First-principles data

CeTi2O6 [C2/c], point defect Vac_Ti (q = 0), Ti-rich by r²SCAN => defect formation energy 13.2 eV
CsBi2CuS4 [Cmc2_1] by r2SCAN+rVV10 => one-dimensional r.m.s. amplitude of vibration of cesium atoms at 298 K 0.134 Å, one-dimensional r.m.s. amplitude of vibration of bismuth atoms at 298 K 0.123 Å, one-dimensional r.m.s. amplitude of vibration of copper atoms at 298 K 0.141 Å, one-dimensional r.m.s. amplitude of vibration of sulfur atoms at 298 K 0.122 Å
Nd2AlO3N [I4mm] by r²SCAN => splitting of the top two valence bands 0.00 eV
amorphous HfSiO4, point defect Fe_i, mean over sites by HSE06 (remark: this method missed its lab check; a learned potential made the glass) => vertical transition level (0 → +1) relative to the valence band maximum 3.10 eV, energy separation from the vertical 0 → +1 level up to the conduction band edge 2.84 eV
ordered MgS0.2Se0.8 [I4/mmm], -0.75% biaxial strain in the (001) plane by GW (G0W0@r2SCAN) => theoretical smallest direct gap 3.618 eV
Y5Mg [P4/mmm] by r²SCAN => incompressibility 41 GPa
Mg4HfNb3N8 [R-3m] by r²SCAN => average Bader charge of Mg 1.73 e, average Bader charge of Hf 2.29 e, average Bader charge of Nb 2.14 e, average Bader charge of N -1.95 e
CdZnTe2 [I-42d] by r2SCAN+rVV10 => shear modulus μ 19 GPa, Young's modulus of elasticity 49 GPa
mercury(II) metavanadate [Amm2] by B3LYP => theoretical VBM–CBM gap 3.1 eV
ordered CsCeSe0.5S1.5 [P3m1] by r2SCAN+rVV10 => energy above hull (E_hull) 2 meV atom⁻¹, cohesive energy E_c 4.87 eV per atom, crystallographic density D_x 4.65 g cm⁻³
Na2CeYS4 [P2/m] by r²SCAN => cerium 5d occupation number per atom 1.8, cerium 4f occupation number per atom 1.2, mean energy of the filled cerium 4f states measured from the valence band edge -0.36 eV, yttrium 4d occupation number per atom 1.7, sulfur 3p occupation number per atom 4.9, mean energy of the filled sulfur 3p states measured from the valence band edge -3.33 eV
C34H44 [P-1], at 1 GPa by rVV10 (remark: doubtful: the cell isn't fully relaxed) => volume per atom 8 Å³/atom; vs expt.: C34H44 (P-1) at ambient pressure: volume = 8.63 Å³/atom (223 K, diffraction)
Sr5P8 [C2/m] by r2SCAN+rVV10 => Sr-projected ⟨ω_ph⟩ 115 cm^-1, P-projected ⟨ω_ph⟩ 265 cm^-1
MgAg2Sn [P4/mmm] by r²SCAN => shear modulus μ 23.3 GPa, Young's modulus of elasticity 63.5 GPa, Poisson's ratio ν 0.36, crystallographic density D_x 7.67 g cm⁻³, bulk modulus −V(∂P/∂V) 75.0 GPa, universal anisotropy 0.06
Mg4Te3S [Pmn21] by r2SCAN+rVV10 shifted to the HSE06 gap => index of refraction along a at a wavelength of 589 nm 2.34, refractive index along the b axis at 589 nm 2.35, index of refraction along c at a wavelength of 589 nm 2.37
Ca2NiO4 [I4/mmm] by HSE06 => theoretical energy gap for one spin direction 2.10 eV
Ba2Pt3ZnGa4 [P-4m2] by r²SCAN => abs(C_Q) for Zn 1.52 MHz, frequency of the uppermost Zn NQR line 0.457 MHz
amorphous Hf–Si–O (20.7 at.% Hf, 12.7 at.% Si and 66.7 at.% O) by r²SCAN (remark: a learned potential made the glass) => static relative permittivity 12.541
CsGaAsH [P3m1] by r2SCAN+rVV10 => DOS effective mass m_d* of the conduction band 0.15 m0, 300 K effective density of conduction-band states N_C 1.5e+18 per cm³, energy separation to the next conduction band 1.64 eV, hole mass 0.62 m0, hole DOS mass m_dh 2.3 m0, valence band effective density of states N_v at room temperature 8.7e+19 per cm³
BaAuC6 [Immm] by r2SCAN+rVV10 => crystallographic density D_x 5.48 g cm⁻³, ΔE vs. competing phases 23 meV atom⁻¹, cohesive energy E_c 6.74 eV per atom, DOS(E_F) 0.23 per eV per atom
Pd2SeBr2 [I-4m2] by r²SCAN => volume per atom 25 Å³/atom
La3Rh3Bi4 [I-43d] by r2SCAN+rVV10 => DOS at E_F with SOC 0.78 per eV per atom
CsRbSnI6 [P4/nmm] by PET-OMat-S (machine-learned potential) (remark: doubtful) => energy per atom referenced to the F-43m atomic arrangement -0.517 meV atom⁻¹
BaMg3O4 [Cmmm] by PET-OMAD-S (machine-learned potential) => volume per atom 12 Å³/atom
Mg2Mn3O8 [P6_3mc] by r2SCAN+U => volume per atom 10 Å³/atom
Ir deposited on InGaAs2(110) by r2SCAN with HSE06 band edges (remark: this method failed a lab check: a barrier's change between two contacts on one III–V crystal; this method failed a lab check: a barrier's change between two nitrides or other such compounds on Si or Ge) => Schottky barrier Φ_n -0.197 eV, Schottky barrier Φ_p 0.716 eV
C9H4Ag2N2O3 [C2/c] by r2SCAN+rVV10 => enthalpy of formation 0.1 eV per atom
Ru3IrO8 [Immm] by r²SCAN => unscreened Drude ħω_p 2.55 eV, minimum unscreened plasma energy over polarizations 2.43 eV, lowest plasmon frequency 10.52 eV, plasmonic FOM (−Re ε/Im ε) at 633 nm 0.33, solar absorptance of an opaque sample 57 %, visible light transmittance of a 10 nm film 65 %
ordered ZnSnSb1.5As0.5 [C2], (001) face, outermost layer a half layer of Sb, subsurface Zn, from the bulk band edges by HSE06 => surface electron affinity 4.2 eV
fcc Pt(111)/rhombohedral Bi2Te2S(0001) junction by r2SCAN+rVV10 => shortest interatomic distance across the interface 2.54 Å
YMn3Al4O12 [Im-3] by PBEsol (remark: not the ground state) => volume per atom 9 Å³/atom
Y6Cu5Ag [Cmmm] by r²SCAN => shear modulus μ 36.3 GPa, Young's modulus of elasticity 93.6 GPa, Poisson's ratio ν 0.29, crystallographic density D_x 6.23 g cm⁻³, bulk modulus −V(∂P/∂V) 74.3 GPa, universal anisotropy 0.00